Simulation summary

Ag6SiWO8 (space group R3) by PBEsol+U -> electron effective mass 0.58 m_e
monoclinic Mo2Th2C3 (space group C2/m, monoclinic) by r²SCAN -> phonon-limited resistivity at 300 K along the best direction in r2SCAN 27.49 μΩ cm
Mg3Cd3S5Se (space group P3m1), +6.75% shear strain between [1-100] and [11-20] by HSE06@PBE -> calculated smallest direct gap 2.391 eV
cubic SnCo (space group Pm-3m, cubic) by GGA-PBEsol -> density of states within about 0.2 eV of the Fermi level 0.954 states/eV per atom, spin polarisation near the Fermi level -59.08 %, largest spin moment on one atom 0.646 μB, Drude plasma energy (mean over directions) 4.900 eV, resistivity times mean free path, ρλ (mean over directions) 9.644 10⁻¹⁶ Ω m²
sulvanite-type NbCu3Te4 by DD-r²SCANH with spin-orbit coupling -> calculated band gap 1.5 eV
Cd2(CO3)(SeO3) (space group P21/m) by HSE -> calculated band gap 4.7 eV
tetragonal InAgAt2 (space group I4/mcm, tetragonal) by HSE -> calculated band gap 0.9 eV
orthorhombic Cu3SeS2 (space group Cmcm, orthorhombic) by r²SCAN+rVV10 -> formation energy -0.2 eV/atom
rhombohedral ZrSiC2 (space group R3m, rhombohedral), +2.25% uniaxial strain along [0001], other dimensions held by PBEsol+SOC -> hole mass (harmonic mean over directions) 0.724 m_e
monoclinic cesium trifluorostannate (space group Cc, monoclinic) by r²SCAN+rVV10 -> formation energy -2.7 eV/atom
LuPd3 (space group Pm-3m) by GGA-PBEsol -> volume 16 Å³/atom [experiment: volume 16.35 Å³/atom (diffraction)]
monoclinic HgBiAgI6 (space group C2, monoclinic) by HSE -> calculated least direct gap 2.11 eV
orthorhombic barium magnesium tetrafluoride (space group Cmc21, orthorhombic) by r²SCAN+rVV10 (remark: without LO-TO splitting) -> highest zone-center phonon 531 cm-1
BaCaZn2 (space group Pmc21) by r²SCAN -> density 3.98 g/cm³, energy above competing phases 51 meV/atom, cohesive energy 1.95 eV/atom, states at Fermi level 0.73 per eV per atom
ScSbSe2Te (space group R3m) by LDA -> calculated band gap 0.5 eV
rock-salt TiN (space group Fm-3m), +2% uniaxial strain along [111], other dimensions held by RPBE -> resistivity times mean free path, ρλ (in the basal plane) 6.125 10⁻¹⁶ Ω m², resistivity times mean free path, ρλ (along c) 6.457 10⁻¹⁶ Ω m², energy relative to the unstrained cell 5.437 meV/atom, uniaxial stress, positive in tension 9.180 GPa